Computed values

Within r2SCAN+U, vanadium dioxide(M1) (space group P2₁/c) is found to have a slope of ω(P) for the highest-energy phonon of 4.0 cm-1/GPa, a Grüneisen parameter of the highest-frequency mode of 1.02 and an incompressibility of 208 GPa. Measurements on it find a bulk modulus of 213 GPa (monoclinic M1, 300 K, high-pressure powder XRD).
Sr₁₀Al₄Si₆O (space group Immm) was studied in r2SCAN meta-GGA, where its slope of ω(P) for the highest-energy phonon equals 8.3 cm-1/GPa, its Grüneisen parameter of the highest-frequency mode equals 0.93, its minimum mode Grüneisen parameter γ_min (ω ≥ 50 cm-1) equals 0.26 and its incompressibility equals 44 GPa.
Al2GeO (space group I-42d) was studied in r2SCAN meta-GGA, where its slope of ω(P) for the highest-energy phonon equals 7.5 cm-1/GPa, its Grüneisen parameter of the highest-frequency mode equals 1.59, its minimum mode Grüneisen parameter γ_min (ω ≥ 50 cm-1) equals -3.0 and its incompressibility equals 98 GPa.
Within r2SCAN meta-GGA, CaB₂C₂ (space group I4/mcm) is found to have a slope of ω(P) for the highest-energy phonon of 7.2 cm-1/GPa, a Grüneisen parameter of the highest-frequency mode of 0.62, a minimum mode Grüneisen parameter γ_min (ω ≥ 50 cm-1) of -0.09 and an incompressibility of 112 GPa.
Within r2SCAN meta-GGA, AuTaS₂ (space group P-6m2) is found to have a slope of ω(P) for the highest-energy phonon of 5.0 cm-1/GPa, a Grüneisen parameter of the highest-frequency mode of 1.22, a minimum mode Grüneisen parameter γ_min (ω ≥ 50 cm-1) of -0.4 and an incompressibility of 111 GPa.
Within r2SCAN meta-GGA, Sr₃Sc(BO₃)₃ (space group R-3) is found to have a slope of ω(P) for the highest-energy phonon of 6.6 cm-1/GPa, a Grüneisen parameter of the highest-frequency mode of 0.44, a minimum mode Grüneisen parameter γ_min (ω ≥ 50 cm-1) of -0.09 and an incompressibility of 87 GPa.
Within r2SCAN+rVV10, wurtzite indium(III) antimonide (space group P6₃mc) is found to have a slope of ω(P) for the highest-energy phonon of 5.0 cm-1/GPa, a Grüneisen parameter of the highest-frequency mode of 1.28, a minimum mode Grüneisen parameter γ_min (ω ≥ 50 cm-1) of 0.6 and an incompressibility of 45 GPa. In experiments on InSb (zincblende, F-43m), the bulk modulus is 46 GPa.
Within r2SCAN meta-GGA, Sr₂GaNbO₆ (space group I4/m) is found to have a slope of ω(P) for the highest-energy phonon of 6.2 cm-1/GPa, a Grüneisen parameter of the highest-frequency mode of 1.31, a minimum mode Grüneisen parameter γ_min (ω ≥ 50 cm-1) of 0.75 and an incompressibility of 177 GPa.
Within r2SCAN+U, bismuth nickel manganese oxide (space group C2/c) is found to have a slope of ω(P) for the highest-energy phonon of 7.0 cm-1/GPa, a Grüneisen parameter of the highest-frequency mode of 1.48, a minimum mode Grüneisen parameter γ_min (ω ≥ 50 cm-1) of -0.36 and an incompressibility of 135 GPa.
SrLaAuSe₂S (space group Cmcm) was studied in r2SCAN+rVV10, where its slope of ω(P) for the highest-energy phonon equals 6.2 cm-1/GPa, its Grüneisen parameter of the highest-frequency mode equals 1.38, its minimum mode Grüneisen parameter γ_min (ω ≥ 50 cm-1) equals 0.7 and its incompressibility equals 55 GPa.
Within r2SCAN meta-GGA, dinickel germanide (space group P6₃/mmc) is found to have a slope of ω(P) for the highest-energy phonon of 2.6 cm-1/GPa, a Grüneisen parameter of the highest-frequency mode of 1.75, a minimum mode Grüneisen parameter γ_min (ω ≥ 50 cm-1) of -0.3 and an incompressibility of 196 GPa.
Within r2SCAN+U, Y₂VO₅ (space group C2/c) is found to have a slope of ω(P) for the highest-energy phonon of 5.4 cm-1/GPa, a Grüneisen parameter of the highest-frequency mode of 0.62 and an incompressibility of 93 GPa.
Within r2SCAN meta-GGA, α-NaFeO2-type SrHfN₂ is found to have a slope of ω(P) for the highest-energy phonon of 4.2 cm-1/GPa, a Grüneisen parameter of the highest-frequency mode of 1.14, a minimum mode Grüneisen parameter γ_min (ω ≥ 50 cm-1) of 1.13 and an incompressibility of 168 GPa.
Within r2SCAN meta-GGA, CaCu5-type ThIr₅ is found to have a slope of ω(P) for the highest-energy phonon of 2.5 cm-1/GPa, a Grüneisen parameter of the highest-frequency mode of 3.17, a minimum mode Grüneisen parameter γ_min (ω ≥ 50 cm-1) of 2.3 and an incompressibility of 263 GPa.
Cu3Si (space group Pmmn) was studied in r2SCAN meta-GGA, where its slope of ω(P) for the highest-energy phonon equals 3.8 cm-1/GPa, its Grüneisen parameter of the highest-frequency mode equals 1.96, its minimum mode Grüneisen parameter γ_min (ω ≥ 50 cm-1) equals 1.79 and its incompressibility equals 163 GPa.
Within r2SCAN meta-GGA, Ag2Al2Se3S (space group C2) is found to have a slope of ω(P) for the highest-energy phonon of 9.8 cm-1/GPa, a Grüneisen parameter of the highest-frequency mode of 1.29 and an incompressibility of 55 GPa.
arsenic selenide (space group P-3m1) was studied in r2SCAN+rVV10, where its slope of ω(P) for the highest-energy phonon equals 3.0 cm-1/GPa, its Grüneisen parameter of the highest-frequency mode equals 0.43, its minimum mode Grüneisen parameter γ_min (ω ≥ 50 cm-1) equals 0.4 and its incompressibility equals 36 GPa. Measurements on As2Se3 (amorphous) find a bulk modulus of 14.37 GPa (298 K, adiabatic).
Within r2SCAN meta-GGA, ThCr2Si2-type BaRh₂As₂ (space group I4/mmm) is found to have a slope of ω(P) for the highest-energy phonon of 4.2 cm-1/GPa, a Grüneisen parameter of the highest-frequency mode of 1.40, a minimum mode Grüneisen parameter γ_min (ω ≥ 50 cm-1) of 0.9 and an incompressibility of 81 GPa.
Within r2SCAN+rVV10, ordered In₀.₁₂₅Ga₀.₈₇₅Sb (space group F-43m) is found to have a slope of ω(P) for the highest-energy phonon of 5.1 cm-1/GPa, a Grüneisen parameter of the highest-frequency mode of 1.25, a minimum mode Grüneisen parameter γ_min (ω ≥ 50 cm-1) of -1.8 and an incompressibility of 54 GPa.
Within r2SCAN+U, Ruddlesden-Popper Sr₂FeO₄ is found to have a slope of ω(P) for the highest-energy phonon of 9.0 cm-1/GPa, a Grüneisen parameter of the highest-frequency mode of 2.01, a minimum mode Grüneisen parameter γ_min (ω ≥ 50 cm-1) of 0.96 and an incompressibility of 126 GPa.
full-Heusler YPd₂Pb was studied in r2SCAN meta-GGA, where its slope of ω(P) for the highest-energy phonon equals 3.1 cm-1/GPa, its Grüneisen parameter of the highest-frequency mode equals 2.20, its minimum mode Grüneisen parameter γ_min (ω ≥ 50 cm-1) equals 2.2 and its incompressibility equals 106 GPa.
Within r2SCAN+rVV10, ZnTe (space group F-43m) is found to have a slope of ω(P) for the highest-energy phonon of 6.0 cm-1/GPa, a Grüneisen parameter of the highest-frequency mode of 1.72, a minimum mode Grüneisen parameter γ_min (ω ≥ 50 cm-1) of 1.72 and an incompressibility of 52 GPa. Experiment gives it a bulk modulus of 51 GPa (zincblende).
Within r2SCAN+rVV10, Ag₄ZrSe₄ (space group I-42m) is found to have a slope of ω(P) for the highest-energy phonon of 6.1 cm-1/GPa, a Grüneisen parameter of the highest-frequency mode of 1.11, a minimum mode Grüneisen parameter γ_min (ω ≥ 50 cm-1) of 0.4 and an incompressibility of 49 GPa.